First-principles data

Formula	Space group	System	Theory	Remark	Result	experiment
B₃N₂P	Imm2	-	r2SCAN	-	formation enthalpy -0.60 eV atom⁻¹	-
half-Heusler CoTiAs	-	-	r2SCAN	-	mass density 7.00 g cm⁻³; energy relative to competing phases -153 meV/atom; cohesive energy (E_coh) 4.95 eV atom⁻¹	-
ZnMg₄O₅(110) surface	C2/m	8.5 Å film	PBEsol	-	surface ionization potential 5.05 eV	-
Al₂Cu₂Ac	I4/mmm	-	r2SCAN	-	mass density 6.86 g cm⁻³; energy relative to competing phases 19 meV/atom; cohesive energy (E_coh) 4.06 eV atom⁻¹; DOS at the Fermi level 0.56 per eV per atom	-
VTi₂FeO₇	P1̄	double counting: following, kelvin: 1200	PBEsol+DMFT at 1200 K, paramagnetic	-	DMFT-calculated electronic gap of the paramagnet 0.4 eV; max. long-lived local moment mz (DMFT, PM phase) 4.7 μB; largest single-axis instantaneous local moment from dynamical mean-field theory 4.73 μB	-
tetragonal lithium indium oxide	-	-1% biaxial strain in the (001) plane	PBEsol	-	harmonic mean of the directional hole effective masses 0.944 mₑ; E_strained − E_unstrained 1.616 meV/atom; mean biaxial stress (tension positive) -2.293 GPa	-
In₂ZnBr₄	P2₁	-	r2SCAN+rVV10	-	mass density 4.62 g cm⁻³; energy relative to competing phases 9 meV/atom; cohesive energy (E_coh) 2.69 eV atom⁻¹	-
rock-salt TaC	Fm-3m	-0.8% biaxial strain in the (001) plane	PBEsol	-	wavenumber of the lowest-lying optical phonon at the Brillouin zone centre (negative if imaginary) 547.6 cm⁻¹; 300 K lattice-scattering resistivity in the basal plane 13.37 μΩ cm; phonon-limited resistivity along the c axis at 300 K 15.68 μΩ cm; electron-phonon coupling constant λ 0.736; electronic mean free path ℓ at 300 K 5.037 nm	unstrained TaC (Fm-3m): resistivity 25 μΩ cm (295 K, handbook value), electron–phonon coupling constant 0.62; unstrained TaC (cubic (A1), Fm-3m): resistivity 25 μΩ cm
VAlC₂	P6₃mc	-	PBEsol	doubtful	static relative permittivity 30.5	-
aluminum tetraoxycarbide (Al₄CO₄)	Cmc2₁	-	r2SCAN	-	formation enthalpy -2.47 eV atom⁻¹	formation enthalpy -2303 kJ/mol, or -2.652 eV/atom (powder, 298.15 K, vapour pressure measurements)
U₂VO₁₁P	I4̄m2	-	r2SCAN	-	mass density 4.17 g cm⁻³; cohesive energy (E_coh) 6.19 eV atom⁻¹	-
LiScS2	R-3m	-	r2SCAN+rVV10	-	mass density 2.72 g cm⁻³; energy relative to competing phases -90 meV/atom; cohesive energy (E_coh) 5.04 eV atom⁻¹	-
Li4IBr3	Pm-3m	-	PBEsol	-	average electronic part of the relative permittivity 3.752; mean long-wavelength refractive index 1.937; birefringence (ne − no) 0.000	-
Li2Ba2Te3	R-3m	-	PBE	-	net magnetic moment μ 0.00 μB per atom	-
Mg2CoH5	P4/nmm	-	r2SCAN	-	mass density 2.93 g cm⁻³; energy relative to competing phases -66 meV/atom; cohesive energy (E_coh) 2.78 eV atom⁻¹	density 2.882 g/cm³
Sn₄BaSbSe₄	R3̄m	-	PBE	-	mass density 5.81 g cm⁻³; energy relative to competing phases 75 meV/atom; cohesive energy (E_coh) 3.38 eV atom⁻¹; DOS at the Fermi level 0.46 per eV per atom	-
Li	Fm-3m	+2.4% biaxial strain in the (110) plane	SevenNet-l3i5 (machine-learned potential)	-	E_strained − E_unstrained 1.552 meV/atom; mean biaxial stress (tension positive) 0.518 GPa	-
CuBr-IV	P4/nmm	temperature: 300, bands: hse06, carriers: holes, doping: 19	strained cells' levels (r2SCAN, without spin-orbit coupling)	-	hole deformation potential 1.1 eV	-
La3Th	Pm-3m	-	PBEsol	-	mass density 8.33 g cm⁻³; DOS at the Fermi level 1.94 per eV per atom	-
low cristobalite (silica)	-	-	PBE	-	wavenumber of the lowest-lying optical phonon at the Brillouin zone centre (negative if imaginary) 38.74 cm⁻¹; average electronic part of the relative permittivity 2.220; mean long-wavelength refractive index 1.490; birefringence (ne − no) -0.003	electronic permittivity 2.2 (along c), refractive index 1.487 (low-cristobalite, at 589 nm, 298 K, synthetic, mean index, white light, immersion), size of the birefringence 0.003 (α-cristobalite, single crystal, average value for the natural mineral)
MgZnO2	P4/mmm	+2.4% biaxial strain in the (110) plane	PBEsol	without LO-TO splitting	maximum zone-center phonon frequency (no LO-TO splitting) 466 cm⁻¹	-
rhombohedral perovskite cesium germanium chloride(112̄0) surface	-	3.9 Å film	HSE06@PBE	-	calculated bandgap 4.35 eV	-
B1 strontium oxide	-	-	HSE06	-	calculated bandgap 4.76 eV	band gap 5.7 eV
Ba2MnTcO6	Fm-3m	u: 6.8, double counting: following, kelvin: 600	PBEsol+DMFT at 600 K with U = 6.8 eV, paramagnetic	-	DMFT-calculated electronic gap of the paramagnet 0.0 eV; max. long-lived local moment mz (DMFT, PM phase) 4.8 μB; largest single-axis instantaneous local moment from dynamical mean-field theory 4.78 μB	-